First-principles data

* hexagonal Ru3Th7 (P63mc, hexagonal): r2SCAN meta-GGA incompressibility 78 GPa
* rhombohedral Th2Zn17 (R-3m, rhombohedral): r2SCAN meta-GGA incompressibility 102 GPa
* kieserite (MgSO4·H2O): r²SCAN+rVV10 incompressibility 62 GPa [expt.: bulk modulus = 48.1 GPa (high-pressure XRD)]
* orthorhombic MgS2Zn (Pna21, orthorhombic): r2SCAN meta-GGA incompressibility 68 GPa
* MgTiRuS4 (Imma): r2SCAN meta-GGA incompressibility 89 GPa
* Mg2Sn2SbP3 (C2): r²SCAN+rVV10 incompressibility 57 GPa
* monoclinic Cs2Fe2K4O5 (C2/m, monoclinic): r²SCAN+U incompressibility 37 GPa
* cubic Ag4BiIn (F-43m, cubic): r2SCAN meta-GGA incompressibility 77 GPa
* monoclinic Ge2Ir2NbTa (Pm, monoclinic): r2SCAN meta-GGA incompressibility 211 GPa
* Cd2CoTeO6 (P21/c): r²SCAN+U incompressibility 161 GPa
* tetragonal Bi4CsHf10RhZn3 (P4mm, tetragonal): r2SCAN meta-GGA incompressibility 57 GPa
* cubic GaIn3P4 (P-43m, cubic): r²SCAN+rVV10 incompressibility 75 GPa